DFT results

| Compound | Space group | System | Method | Result | measured |
|---|---|---|---|---|---|
| Ni2Zn2Ge | P-3m1 | (10-10) surface, 10.2 Å film | PBEsol+DMFT | Sommerfeld coefficient 5.065 mJ/(mol K²) | - |
| intermetallic Ca2MnRh3 | R-3m | - | r2SCAN | energy above the convex hull 0.0 meV/atom; atomisation energy per atom 4.40 eV per atom; DOS(E_F) 0.46 per eV per atom; unenhanced Sommerfeld coefficient γ 6.42 mJ/(mol K²); density ρ 6.87 g/cm3 | - |
| EuBe13 | Fm-3c | - | r2SCAN | energy above the convex hull 0.0 meV/atom; atomisation energy per atom 3.81 eV per atom; DOS(E_F) 0.24 per eV per atom; unenhanced Sommerfeld coefficient γ 7.8 mJ/(mol K²); density ρ 3.28 g/cm3 | Sommerfeld coefficient = 10.21 mJ/(mol K²) (roughly, below about 13 K, from the heat capacity, on a single crystal), density = 3.282 g/cm³ (X-ray density) |
| BaIr3Si7 (barium iridium silicide) | R-3c | - | r2SCAN | energy above the convex hull 121 meV/atom; atomisation energy per atom 5.59 eV per atom; DOS(E_F) 0.28 per eV per atom; unenhanced Sommerfeld coefficient γ 7.3 mJ/(mol K²); density ρ 8.51 g/cm3; DFT+SOC formation energy -0.482 eV per atom | - |